Computed values

Dy₅Ga₃ (I4/mcm, No. 140); r2SCAN; Fermi-level DOS projected onto Dy 5d orbitals (per eV per Dy atom): 0.87; Fermi-level DOS projected onto Ga 4s orbitals (per eV per Ga atom): 0.023; Fermi-level DOS projected onto Ga 4p orbitals (per eV per Ga atom): 0.31
Ruddlesden-Popper Sr2TiO4 (I4/mmm), +4.5% shear strain between [100] and [001]; r2SCAN+rVV10; calculated energy gap: 2.42 eV [expt.: unstrained Sr2TiO4 (K2MgF4-type layered perovskite, I4/mmm): band gap = 3.46 eV (powder, diffuse reflectance spectroscopy)]
Co₂Si₂Th (I4/mmm, No. 139), double counting: fixed, bands: r2scan, kelvin: 600; r2SCAN+DMFT at 600 K with a fixed double counting, paramagnetic; paramagnetic DMFT band gap: 0.0 eV; maximum persistent local magnetic moment along one axis in the paramagnetic state (DMFT): 0.35 μB; highest DMFT-calculated instantaneous local moment along the quantization axis: 1.37 μB
Ca4Ag3Au (Pmm2); r2SCAN; perceptual lightness L*: 84; CIELAB red-green coordinate a*: 0.00; b* value: 1; CIELAB chroma C*: 1
K₃LuO₆Sb₂ (P3̄m1, No. 164); r2SCAN; E_hull: 0.0 meV per atom; energy of cohesion: 4.59 eV/atom; density: 4.77 g/cm^3; formation enthalpy with spin-orbit coupling: -2.163 eV/atom
AuCuLu₁₀ (I4/mmm, No. 139), uniaxial strain ∥ [001]: -1.2%; r2SCAN; wavenumber of the lowest-lying optical phonon at the Brillouin zone centre (negative if imaginary): 39.81 cm-1
As₂LaP₃ (P2₁/m, No. 11), O_P, 2e (0.28, 0.25, 0.93), under optimal growth conditions for forming this defect; r2SCAN with HSE06 band edges; formation energy E_f of the defect with charge -1 for a Fermi level at the top of the valence band: 1.62 eV
FrNdO₈S₂ (P3̄, No. 147); r2SCAN shifted to the HSE06 gap; refractive index for 589 nm light polarised normal to the c axis: 1.57; refractive index at 589 nm for light polarized along c: 1.58
Sc6Co2Ga (Immm); r2SCAN; avg. Bader vol. (Sc): 14.5 Å^3; avg. Bader vol. (Co): 26.2 Å^3; avg. Bader vol. (Ga): 34.7 Å^3
Fr₂GeS₄ (C2/m, No. 12); r2SCAN+rVV10; V_zz at the Ge nucleus: -10.7 ×10²¹ V/m²; EFG asymmetry (Ge): 0.35; magnitude of C_Q(Ge): 50.6 MHz; highest Ge NQR frequency: 8.34 MHz
rock-salt FNa (Fm3̄m, No. 225); r2SCAN; long-wavelength transverse optical (TO) phonon frequency: 262 cm-1 [expt.: zone-centre TO phonon = 239 cm⁻¹ (rock-salt, neutron scattering)]
Cu₂Pt₅Ta (I4/mmm, No. 139); r2SCAN; ε″ (interband, 0.5 eV): 63; ε″ (interband, 0.75 eV): 45; ε″ (interband, 1 eV): 34; ε″ (interband, 1.25 eV): 39; ε″ (interband, 1.5 eV): 43; ε″ (interband, 2 eV): 31
O₄SeSr (Cmcm, No. 63); r2SCAN; Se–O nearest-neighbor distance: 1.64 angstrom; Sr–O nearest-neighbor distance: 2.50 angstrom
BiMg2O2(AsO4) (Cmcm); r2SCAN; average electronic contribution to the dielectric constant: 3.43
aragonite (CCaO₃); HSE06; calculated minimum vertical gap between the valence and conduction bands: 6.23 eV
CrO₆OsRb (P312, No. 149); r2SCAN; effective mass of electrons: 25.00 m₀